Q: What does MACE-MPA-0 (machine-learned potential) give for monoclinic Ba2SnTe3 in C2/c, #15 (ε_biax = -1.5% in the (001) plane)?
A: The strain-induced change in total energy is 3.283 meV per atom and the mean in-plane stress (negative in compression) is -0.872 GPa.

Task: estimate the r²SCAN result for tetragonal La2Pd4SnP3 in P-4m2, #115.
Answer: ε1 at 633 nm 3.8 and ε″(633 nm) 15

Q: What does HSEsol give for tetragonal CeRu2Si2 in I4/mmm, #139?
A: The a is 4.177 Å and the unit cell dimension c is 9.695 Å.
Experiment gives CeRu2Si2 (I4/mmm) a = 4.197, c = 9.797 Å (body-centred tetragonal ThCr2Si2 type, diffraction).

Q: What does r2SCAN+U shifted to the HSE06 gap give for triclinic TiV3Sb2(PO4)6 in P1, #1?
A: The theoretical energy difference ΔE (absorption onset minus band gap) is 0.02 eV, the direct optical absorption onset E_onset at 10 μm⁻¹ is 1.77 eV, the direct optical absorption coefficient α at λ = 589 nm is 1.5 per μm and the maximum theoretical PV efficiency for a 0.5-micrometer-thick absorber (direct absorption only) is 12.3 %.

Q: What does r2SCAN+rVV10 give for hexagonal BaZnOTe in P63mc, #186?
A: The dNN(Zn–O) is 1.89 Å, the dNN(Ba–O) is 2.58 Å and the dNN(Zn–Te) is 2.69 Å.

Task: estimate the r2SCAN+rVV10 result for matlockite-type CaHCl.
Answer: ΔEf -1.81 eV per atom
In the lab, it shows a formation enthalpy of -504.2 kJ/mol (at 298 K).

Q: What does r²SCAN give for orthorhombic La2Zn3 in Fdd2, #43?
A: The Vzz at the La nucleus is 9.52 ×10²¹ V/m², the ηQ(La) is 0.49, the La quadrupolar coupling constant CQ (absolute value) is 47.4 MHz and the highest pure quadrupole resonance frequency of lanthanum is 9.92 MHz.

Q: What does PET-OMat-S (machine-learned potential) give for trigonal Mn6CN2 in P-31m, #162?
A: The isotropic shear modulus μ (Hill approximation) is 87.50 GPa, the VRH-averaged elastic modulus E is 215.7 GPa, the elastic stiffness coefficient c11 is 223.8 GPa, the elastic stiffness coefficient c12 is 56.63 GPa, the elastic stiffness coefficient c13 is 100.8 GPa and the elastic stiffness coefficient c33 is 262.5 GPa.

Q: What does r²SCAN give for rhombohedral Cs2BaP2O6 in R-3m, #166?
A: The first-order pressure coefficient of the electronic gap is 73.0 meV/GPa, the theoretical change in band gap per unit volumetric strain is -4.09 eV, the theoretical direct band gap deformation potential ∂Eg,dir/∂ln V is -4.18 eV and the K is 56.0 GPa.

Q: What does r²SCAN give for tetragonal RaGdCuO2(BO3) in P4bm, #100?
A: The energy above the hull (EAH) is 0.0 meV per atom, the cohesive energy is 5.98 eV per atom, the crystal density is 7.74 g/cm^3 and the formation enthalpy with spin-orbit coupling is -2.673 eV per atom.

Task: estimate the HSE06 result for Fe on Sn's site in 2H-SnS2 in P-3m1 (remark: further charges may be stable).
Answer: zero-phonon line (ZPL) for hole capture at q = -1 1.37 eV, relaxation energy for hole capture in charge state -1 0.24 eV, Eem (radiative h⁺ capture, initial charge -1) 1.13 eV and free-to-bound emission linewidth at 300 K (hole capture in charge state -1) 0.26 eV

Q: What does r²SCAN give for Mg3Al2N4 in C2/c (at 600 K)?
A: The lattice thermal conductivity is 4.9 W/mK, the kL (no isotope scattering) is 4.9 W/mK, the κ_lat (grain size 100 nm) is 4.2 W/mK, the lattice heat diffusivity is 1.4 mm²/s, the ρc_v is 3.46 MJ/(m³ K) and the heat-capacity-weighted anharmonic phonon linewidth as a percentage of frequency is 4.5.

Task: estimate the r²SCAN result for tetragonal SrRh4Si3 in P4/mmm, #123.
Answer: bulk modulus K 103 GPa

Q: What does r²SCAN give for orthorhombic MgPtZn in Cmcm, #63?
A: The Vzz at the Mg nucleus is 1.12 ×10²¹ V/m², the ηQ(Mg) is 0.64, the Mg quadrupolar coupling constant CQ (absolute value) is 5.40 MHz, the highest pure quadrupole resonance frequency of magnesium is 1.52 MHz, the Vzz at the Zn nucleus is 10.9 ×10²¹ V/m² and the ηQ(Zn) is 0.26.

Q: What does r2SCAN+rVV10 give for tetragonal Sr3P2 in I-42d, #122 (remark: without LO-TO splitting)?
A: The ω_max(Γ) is 281 1/cm.

Task: estimate the r2SCAN+rVV10 result for trigonal KGaZrBr6 in P-31c, #163.
Answer: Vzz at the K nucleus 0.24 ×10²¹ V/m², ηQ(K) 0.00, K quadrupolar coupling constant CQ (absolute value) 0.350 MHz, highest pure quadrupole resonance frequency of potassium 0.175 MHz, Vzz at the Ga nucleus 0.73 ×10²¹ V/m² and ηQ(Ga) 0.00

Q: What does r²SCAN give for Ba8W3Re2O24 in R-3m?
A: The ΔEf is -2.69 eV per atom.

Q: What does r2SCAN with HSE06 band edges give for praseodymium incorporated on the indium sublattice in ordered CuIn0.5Ga0.5S2 in I-4 (in the growth that favours it most)?
A: The ΔHf (EF = E_VBM + Eg/2) is 1.26 eV.

Q: What does r2SCAN with HSE06 band edges give for the H_i defect in triclinic SrSi7P10 in P1, #1 (at the chemical potential limit most favorable to the defect)?
A: The ΔHf (EF = E_VBM + Eg/2) is 0.57 eV.

Task: estimate the HSE06+SOC result for electrons as charge carriers in tetragonal CuGaSiSe4 in I-4, #82.
Answer: 300 K Seebeck coefficient when doped to 1e+18 carriers per cubic centimeter -313 μV/K, 300 K Seebeck coefficient when doped to 1e+19 carriers per cubic centimeter -138 μV/K, 300 K Seebeck coefficient when doped to 1e+20 carriers per cubic centimeter -70 μV/K and 300 K Seebeck coefficient when doped to 1e+21 carriers per cubic centimeter -37 μV/K

Task: estimate the rVV10 result for trigonal ordered MoReS1.5Te2.5 in P3m1, #156 (under an applied pressure of 0.5 GPa).
Answer: electronic density of states near the Fermi level (within about 0.4 eV) 0.496 states/eV per atom, DOS spin polarization near EF 4.03 % and maximum site-projected spin moment 0.208 μ_B

Q: What does r2SCAN+rVV10 give for Tl2Ba(SeO3)2 in R-3m?
A: The volume is 27.0 Å³/atom.

Task: estimate the r2SCAN+rVV10 result for α-B6O(01-12)/tetragonal tribarium silicate (110).
Answer: work of separation (WoS) 2.32 J/m^2, minimum distance across the interface d_min 1.44 Å and interfacial dipole 3.33 eV

Q: What does r²SCAN give for MgAgAu in Imm2?
A: The volume-normalised absorption cross-section of a small spherical particle in water over 400–700 nm is 29 μm²/μm³ and the volume-normalised absorption cross-section of a small spherical particle in water over 700–1350 nm is 1.5 μm²/μm³.

Q: What does r²SCAN give for Ni2CuIn in I-4m2?
A: The volume is 12.9 Å³/atom.

Q: What does r2SCAN+rVV10 give for orthorhombic Ca2Ni2Cu in Cmce, #64?
A: The ΔEf is -0.09 eV per atom.

Q: What does r²SCAN give for HfMo2NbN4 in Pmm2?
A: The crystal density is 10.23 g/cm^3, the mean nearest-neighbour distance is 2.181 Å, the a is 2.964 Å, the cell length b is 5.565 Å, the unit cell dimension c is 5.110 Å and the mean distance between the molybdenum site and the 6 closest atoms is 2.203 Å.

Q: What does HSE06 give for holes trapped by the film itself in glassy Se0.5As0.3Ge0.2 (remark: this method missed its lab check; a learned potential made the glass)?
A: The SD of vertical charge transition level from E_VBM across defect sites (q: +1 → 0) is 0.32 eV.

Task: estimate the PET-OMat-S (machine-learned potential) result for monoclinic ordered Cs0.5Rb1.5CuSn in Pm, #6 (ε_biax = +0.5% in the (010) plane).
Answer: volume 41.6 Å³/atom

Task: estimate the r2SCAN+rVV10 result for a (103)-oriented surface of tetragonal BeCdGe2P4 in I-4, #82 (remark: may be polar).
Answer: E_surf 1.01 J/m^2

Task: estimate the r2SCAN+SOC result for positive charge carriers (holes) in rhombohedral Ba6SrZr(BO3)6 in R-3, #148 (remark: The holes are so heavy that they may hop rather than move in bands, which the calculation assumes).
Answer: 600 K Seebeck coefficient when doped to 1e+18 carriers per cubic centimeter 797 μV/K, 600 K Seebeck coefficient when doped to 1e+19 carriers per cubic centimeter 598 μV/K, 600 K Seebeck coefficient when doped to 1e+20 carriers per cubic centimeter 400 μV/K and 600 K Seebeck coefficient when doped to 1e+21 carriers per cubic centimeter 199 μV/K

Q: What does HSE06 give for triclinic Np3O8F2 in P-1, #2?
A: The theoretical Eg (monolayer) is 3.45 eV.